Calculated properties

Within r²SCAN, ZnRu2O6 (P42/mnm) is found to have a density of 6.31 g/cm^3, an energy relative to competing phases of -28 meV per atom and an E_coh per atom of 4.65 eV/atom.
Within HSEsol, MgCdZnS3 (P3m1) (-1.2% (0001) biaxial strain) is found to have a calculated smallest direct gap of 2.700 eV.
TlIn4Br5 (Immm) was studied in r2SCAN+rVV10 shifted to the HSE06 gap, where its refractive index for 589 nm light polarised parallel to the a-axis equals 2.70, its real part of the refractive index for E ∥ b at 589 nm equals 2.71 and its refractive index at 589 nm for light polarized along c equals 2.70.
SrIn2(P2O7)2 (C2/c) was studied in r²SCAN, where its formation energy from the elements equals -2.48 eV/atom.
Ti3SnO8 (P2) was studied in HSE06, where its formation energy from the elements equals -2.79 eV/atom.
Within r²SCAN, LaNi3Rh2 (Cmmm) is found to have a 400–700 nm absorption cross section per volume of a sphere in water in the small-particle limit of 15 μm²/μm³ and a 700–1350 nm absorption cross section per volume of a sphere in water in the small-particle limit of 3.5 μm²/μm³.
Within r²SCAN, AgAlSnSe4 (I-4) is found to have an average volume per atom of 27.4 Å3/atom.
Within r²SCAN, ordered PbZr0.5Ti0.5O3 (P4mm) is found to have a G of 47.2 GPa, an elastic modulus (E) of 124 GPa, a Poisson coefficient of 0.31, a density of 7.82 g/cm^3, a bulk modulus of elasticity of 95.1 GPa and a universal anisotropy index A^U of 1.7. In the lab, PbZr0.5Ti0.5O3 (alloy) shows a shear modulus of 30 GPa (ceramic, sample possibly porous) and a bulk modulus of 76 GPa (ceramic, sample possibly porous).
Fe2IrB (Cmcm) was studied in r²SCAN, where its 400–700 nm absorption cross section per volume of a sphere in water in the small-particle limit equals 14 μm²/μm³ and its 700–1350 nm absorption cross section per volume of a sphere in water in the small-particle limit equals 4.3 μm²/μm³.
Pd3Bi2As (Cmc2_1) was studied in r²SCAN, where its average Bader charge of Pd equals -0.28 e, its average Bader charge of Bi equals 0.43 e and its average Bader charge of As equals -0.02 e.
ordered In0.6Al0.4As0.6Sb0.4 (Imm2) was studied in r²SCAN, where its electron band mass equals 0.05 mₑ.
Within r2SCAN+U+rVV10, CsTl2MoBr6 (P2_1/c) is found to have an absolute value of the spin moment μ_S at the Mo site (SOC included) of 2.31 μB and a net spin magnetisation including spin-orbit coupling of 3.00 μB per formula unit.
Within r2SCAN+rVV10, LaGdO2I2 (P4mm) is found to have an absolute value of eQV_zz/h at the gadolinium nucleus of 565 MHz, a highest nuclear quadrupole resonance frequency of gadolinium of 283 MHz, an electric field gradient V_zz at O of -1.17 ×10²¹ V/m², an EFG asymmetry (O) of 0.35, an absolute value of eQV_zz/h at the oxygen nucleus of 0.723 MHz and a highest nuclear quadrupole resonance frequency of oxygen of 0.212 MHz.
LaSc2N (R-3m) was studied in MACE-MPA-0 (machine-learned potential), where its lowest optical-branch frequency at the BZ center (negative for an imaginary mode) equals 45.14 cm-1.
K5Tl(CO3)Se3 (P-1) was studied in r²SCAN, where its electron band mass equals 0.78 mₑ.
Within r2SCAN+rVV10, cubic CuCl(110) deposited on tetragonal CuAlS2(110) is found to have a work of separation (WoS) of 0.913 J m-2, a smallest cross-interface atomic separation of 2.16 Å and an interface dipole barrier of -0.615 eV.
Within r2SCAN+SOC, valence-band holes in La2MgO4 (Cmce) is found to have a thermoelectric power (TEP) at 300 K with doping of 1e+18 per cubic centimetre of 685 uV/K, a thermoelectric power (TEP) at 300 K with doping of 1e+19 per cubic centimetre of 488 uV/K, a thermoelectric power (TEP) at 300 K with doping of 1e+20 per cubic centimetre of 299 uV/K and a thermoelectric power (TEP) at 300 K with doping of 1e+21 per cubic centimetre of 152 uV/K.
Within r2SCAN+rVV10, hexagonal Y5Ge3(10-10) deposited on c-BN(110) (remark: this method failed a lab check: work of separation) is found to have a work of separation (WoS) of 1.94 J m-2.
Within HSE06, GdCuO3 (R-3c) is found to have a largest atom-resolved magnetic moment of 6.87 μB and a net magnetization of 0.00 T.
K3CrF6 (Fm-3m) was studied in r2SCAN+U (remark: has imaginary modes; without LO-TO splitting), where its maximum zone-center phonon frequency (no LO-TO splitting) equals 568 cm-1.
Within r²SCAN, Y2WCrC3 (Cm) is found to have an average Bader charge of Y of 1.73 e, an average Bader charge of W of 0.94 e, an average Bader charge of Cr of 1.01 e and an average Bader charge of C of -1.80 e.
Ca2CoNi3As4 (P-4m2) was studied in r²SCAN, where its net magnetization equals 0.14 T and its Fermi-level spin polarization equals -11 %.
Within PET-OMat-S (machine-learned potential), B2 TiRu (Pm-3m) is found to have an average volume per atom of 14.6 Å3/atom. When TiRu (Pm-3m) is measured, the volume is 14.42 Å³/atom (diffraction).
Mg3RhAl3Si2 (P-62m) was studied in r²SCAN, where its electronic DOS at the Fermi energy equals 0.42 per eV per atom.
Within r²SCAN, ordered Mg0.5Zn0.25Cd0.25O (P-1) is found to have a formation energy from the elements of -2.16 eV/atom.
Within PET-MAD-S 1.6 (machine-learned potential), TaTiW8 (P-1) (remark: without LO-TO splitting) is found to have a maximum zone-center phonon frequency (no LO-TO splitting) of 277 cm-1.
Within PBEsol, Ru2CuAl (Pmmm) is found to have a near-Fermi-level density of states (DOS, window half-width ≈ 0.2 eV) of 1.347 states/eV per atom, a ⟨v_F⟩ of 3.269 10⁵ m/s, a G_VRH of 98.23 GPa, a Young's modulus E in the Hill approximation of 258.0 GPa, a directionally averaged bare plasma frequency of 6.634 eV and an in-plane Drude plasma frequency of 6.811 eV.
Within r²SCAN, La8RhZn2 (C2/m) is found to have an avg. Bader vol. (La) of 29.9 Å³, an avg. Bader vol. (Rh) of 33.2 Å³ and an avg. Bader vol. (Zn) of 31.1 Å³.
turquoise (CuAl6(PO4)4(OH)8·4H2O) was studied in HSE06, where its maximum magnitude of the atomic-sphere moment μ(Cu) equals 0.75 μB.
Within r2SCAN+U+rVV10, Mn5SnO12 (C2/m) is found to have a G of 52.6 GPa, an elastic modulus (E) of 129 GPa, a Poisson coefficient of 0.23, a density of 4.98 g/cm^3, a bulk modulus of elasticity of 44.3 GPa and a universal anisotropy index A^U of 11.
La2S2HF (P-6m2) (lattice fixed to that of La2Se2HF) was studied in TASK, where its electron band mass equals 0.70 mₑ.
Within r²SCAN, Li2UO4 (Pnma) (remark: without LO-TO splitting) is found to have a maximum zone-center phonon frequency (no LO-TO splitting) of 780 cm-1.